Task: estimate the DFT (r2SCAN) result for Co16C (space group Im-3m, cubic).
Answer: density 8.87 g/cm³, cohesive energy 4.81 eV/atom and states at Fermi level 0.69 per eV per atom

Task: estimate the DFT (PBE) result for K2NiAs2 (space group Cmcm, orthorhombic).
Answer: density 3.36 g/cm³, energy above competing phases 125 meV/atom, cohesive energy 2.79 eV/atom and states at Fermi level 0.66 per eV per atom

Task: estimate the DFT (r2SCAN) result for cadmium orthoarsenate (space group C2/m, monoclinic).
Answer: density 5.57 g/cm³ and cohesive energy 3.81 eV/atom

Task: estimate the DFT (r2SCAN) result for BaCaBiScO6 (space group F-43m, cubic).
Answer: density 6.18 g/cm³ and cohesive energy 5.32 eV/atom

Task: estimate the DFT (PBEsol) result for BaCu2Al2 (space group I4/mmm, tetragonal).
Answer: density 5.18 g/cm³ and states at Fermi level 0.59 per eV per atom

Q: What does DFT (PBEsol) give for LaBi2O4Cl (space group P4/mmm)?
A: The density is 7.826 g/cm³, the mean distance to the nearest neighbour is 2.415 Å, the lattice constant a is 3.934 Å, the lattice constant c is 8.997 Å and the mean distance from the La site to its 8 nearest neighbours is 2.475 Å.
Experimentally, it has a = 3.955, c = 9.127 Å (X-ray and neutron powder diffraction).

Q: What does r2SCAN+D4 give for Al3SiCN3 (space group Pmn21)?
A: The density is 3.28 g/cm³ and the energy above competing phases is 29 meV/atom.

Q: What does DFT (r2SCAN) give for sodium hexafluorobismuthate (space group Fm-3m, cubic)?
A: The density is 3.69 g/cm³ and the cohesive energy is 3.41 eV/atom.

Q: What does r2SCAN+rVV10 give for spinel magnesium scandium selenide?
A: The density is 4.14 g/cm³, the energy above competing phases is 1 meV/atom and the cohesive energy is 4.84 eV/atom.

Q: What does DFT (r2SCAN) give for RaAl4 (space group I4/mmm, tetragonal)?
A: The density is 4.49 g/cm³, the energy above competing phases is -81 meV/atom, the cohesive energy is 3.35 eV/atom and the states at Fermi level is 0.23 per eV per atom.

Q: What does r2SCAN+U give for LiLa2MnO6 (space group R-3)?
A: The density is 6.33 g/cm³, the energy above competing phases is 52 meV/atom and the states at Fermi level is 0.51 per eV per atom.

Task: estimate the DFT (r2SCAN) result for Sc2Ti2B5C (space group Cmcm, orthorhombic).
Answer: density 4.05 g/cm³, energy above competing phases 54 meV/atom, cohesive energy 6.51 eV/atom and states at Fermi level 0.17 per eV per atom